Simulation summary

* SrZnPF in #129: DFT-r2SCAN average volume per atom 18.1 A^3/atom; vs measured: volume 18.31 Å³/atom (diffraction)
* LiCuUS3 in #63: DFT-r2SCAN average volume per atom 20.4 A^3/atom
* Sb2AsTe in #166: DFT-r2SCAN average volume per atom 27.7 A^3/atom
* Pd: AM05 average volume per atom 14.5 A^3/atom; vs measured: volume 14.71 Å³/atom (diffraction)
* InAl3PSb3 in #160: B3PW91 average volume per atom 28.5 A^3/atom
* InBi2O4Br in P4/mmm: DFT-PBEsol average volume per atom 16.6 A^3/atom
* scheelite-type YVO4: DFT-r2SCAN average volume per atom 11.8 A^3/atom; vs measured: YVO4 (I41/amd): volume 13.28 Å³/atom (diffraction)
* beta-B2O3 in Cmc21: DFT-r2SCAN average volume per atom 7.5 A^3/atom; vs measured: B2O3 (P3121): volume 9.05 Å³/atom (diffraction)